compound & symmetry & system & functional & remark & result & experimental value \\
\hline
ZnNiF$_5$ & C2/c, no. 15 & - & r2SCAN+U & - & energy separation to the next valence band of the same spin 0.00 eV & - \\
KPuTeCl2 & Cmcm & - & DFT-HSE06 & - & computed smallest direct band-gap energy E$_g$,dir 1.11 eV & - \\
Mn$_5$Fe$_4$O$_{12}$ & P$\bar{1}$, no. 2 & - & r2SCAN+U shifted to the HSE06 gap & - & computed E$_{onset}$ − E$_g$ 0.15 eV; optical absorption edge at 10 μm⁻¹ (direct transitions only) 2.78 eV; direct optical absorption coefficient α at λ = 589 nm 4.4 per μm; ideal solar cell efficiency η (thickness L = 0.5 μm, direct absorption) 21.3 % & - \\
SrMgAg$_4$Zn$_2$ & R$\bar{3}$m, no. 166 & - & DFT-r2SCAN & - & D(E$_F$) 0.40 per eV per atom & - \\
Tl$_2$Ni$_3$Se$_4$ & Fmmm, no. 69 & - & DFT-HSE06 & - & computed E$_g$ (direct) 1.068 eV & - \\
Pb$_2$HgCrO$_6$ & P$\bar{1}$, no. 2 & - & r2SCAN+rVV10 & - & bulk/shear modulus ratio 2.68; longitudinal wave speed c$_L$ 2.57 km s⁻¹; transverse sound velocity 1.28 km s⁻¹; average sound velocity 1.44 km s⁻¹; characteristic Debye temperature Θ 169 K; minimum lattice thermal conductivity 0.44 W/(m·K) & - \\
(100) CsCuHfSe$_3$ surface & P2$_1$/m, no. 11 & slab: large & the study of adsorption in HSE06+D4 (starting from r2SCAN+rVV10's structures) & - & CO adsorption energy (HSE06+D4) -0.18 eV & - \\
CeZrSe$_4$ & C2/m, no. 12 & - & DFT-HSE06 & - & computed smallest direct band-gap energy E$_g$,dir 1.74 eV; computed E$_g$^SOC 1.46 eV & - \\
CrPdAl$_2$ & P4/mmm, no. 123 & - & DFT-r2SCAN & - & Cr-3d N(E$_F$) per eV per Cr atom 0.39; Pd-4d N(E$_F$) per eV per Pd atom 0.15; Al-3p N(E$_F$) per eV per Al atom 0.18 & - \\
Rb$_2$ZnCrS$_4$ & Fddd, no. 70 & - & r2SCAN+rVV10 shifted to the HSE06 gap & - & refractive index along the a axis at 589 nm 2.45; b-axis refractive index at 589 nm 2.32; RI at 589 nm (along c) 2.28 & - \\
PdIn$_3$Zn$_4$ & P4/mmm, no. 123 & - & DFT-r2SCAN & - & density of electronic states g(E) within roughly 0.2 eV on either side of the Fermi level 0.301 states/eV per atom & - \\
(100) Fe$_2$Co$_5$Si surface & Pbam, no. 55 & 4.8 Å thick & DFT-PBEsol & - & magnetic moment per atom 1.51 μB per atom & - \\
RhAsSe & P2$_1$3, no. 198 & +1.5% isotropic strain within the (111) plane & DFT-PBEsol & - & computed E$_g$ (direct) 1.219 eV & - \\
ScAs$_{0.75}$V$_{0.25}$O$_4$ & I4$_1$/amd, no. 141 & chemically disordered alloy & DFT-HSE06 & - & computed E$_g$^SOC 5.05 eV & - \\
Bi$_4$ZnO$_9$ & P2/c, no. 13 & - & r2SCAN shifted to the HSE06 gap & - & computed E$_{onset}$ − E$_g$ 0.01 eV; optical absorption edge at 10 μm⁻¹ (direct transitions only) 2.64 eV; direct optical absorption coefficient α at λ = 589 nm 0.00 per μm; ideal solar cell efficiency η (thickness L = 0.5 μm, direct absorption) 14.2 % & - \\
CuSn & P6/mmm & - & r2SCAN+D3(BJ)-ATM & - & V/N 18.8 A^3/atom & CuSn (P63/mmc): volume 19.33 Å³/atom (diffraction) \\
trizirconium tetranitride (Zr$_3$N$_4$) & Pnma, no. 62 & temperature: 300 K & DFT-r2SCAN & - & median group velocity v$_g$ of the heat carriers in the most thermally resistive direction 2.4 km s⁻¹; median τ of heat-carrying phonons along the direction of lowest κ 9.8 ps & - \\
Sr2CaP2 & Ibam & Ca vacancy & r2SCAN+rVV10 with HSE06 band edges & further charges may be stable & ZPL energy for electron capture by the +2 charge state 1.38 eV; relaxation energy for electron capture in charge state +2 0.41 eV; peak photon energy emitted if electron capture by the +2 charge state is radiative 0.97 eV; free-to-bound emission linewidth at room temperature (electron capture in charge state +2) 0.35 eV & - \\
Sr$_6$Ru$_3$O$_{14}$ & P3, no. 143 & - & DFT-HSE06 & - & computed electronic band gap 0.74 eV & - \\
barium copper tin sulfide (BaCu$_2$SnS$_4$) & P3$_1$21, no. 152 & - & r2SCAN with spin–orbit coupling & The undoped crystal's own electrons and holes change the coefficient by 10 μV/K or more up to 10¹⁹ per cm³ at 900 K, and the second set's often at heavier doping and lower temperature too. Those values, of which some even have their sign reversed, hang on the gap, and on giving electrons and holes the same relaxation time. r2SCAN usually makes a gap too narrow. HSE06 gives these bands a gap of 1.60 eV & S$_a$ (undoped, 600 K) -463 μV K⁻¹; S$_a$ (undoped, 900 K) -333 μV K⁻¹; thermopower S (undoped, c direction, 600 K) -612 μV K⁻¹; thermopower S (undoped, c direction, 900 K) -418 μV K⁻¹ & - \\
GdAgSe2 & I41md & at 1.5 GPa & DFT-PBEsol & - & cell length a 5.651 angstrom; cell length c 11.54 angstrom; mass per unit volume 7.622 g/cm^3; avg. NN distance r$_{NN}$ 2.826 angstrom; shortest Ag–X distance (X in the first shell) 2.826 angstrom; maximum distance from Ag to its first-shell neighbors 2.922 angstrom & GdAgSe2 (tetragonal, AgYbS2 type, I41md) at ambient pressure: density 7.03 g/cm³ (X-ray) \\
Ca$_4$SnS$_5$ & I4, no. 79 & - & DFT-r2SCAN & - & conduction-band density-of-states effective mass 1.1 m_0; effective density of states at the conduction band edge at room temperature 2.7e+19 per cm³; energy separation to the next conduction band 0.47 eV; effective mass of holes 0.35 m_0; hole density-of-states effective mass 3.1 m_0; effective density of states in the valence band at room temperature 1.4e+20 per cm³ & - \\
Nd$_3$BeCrS$_7$ & P6$_3$, no. 173 & - & DFT-r2SCAN & - & bulk modulus 62 GPa & - \\
NiCuSi$_2$ & P$\bar{3}$m1, no. 164 & - & DFT-r2SCAN & - & magnetic moment per atom 0.00 μB per atom & - \\